Experimental results

compound	cell volume V (measured) [Å³]
CaTiN2 (Pmmn, Z = 2, 293 K, diffraction)	107.3
Yb2Mn2O7 (Fd-3m, 88 atoms per cell, powder)	949.9
ZrCuSiP (P4/nmm, Z = 2)	120.2
Zr (β, Im-3m, 2 atoms per cell)	47.32
Pt3Te4 (R-3m, hexagonal axes, 21 atoms per cell, powder X-ray diffraction)	486.9
NaVO2F2 (P21, 12 atoms per cell, diffraction)	155.6
Cr3Si (A15, Pm-3n, Z = 2)	94.51
H8AuC2S2N4Cl (C2/c, Z = 4, 293 K, diffraction)	903.8
Hf (β, bcc, Im-3m, 2 atoms per cell)	47.05
TlCuHSeO5 (P21/m, Z = 2, diffraction)	246.3
NaF (NaCl type, Fm-3m, Z = 4)	99.25
AgZn (CsCl type, Pm-3m, Z = 1)	31.43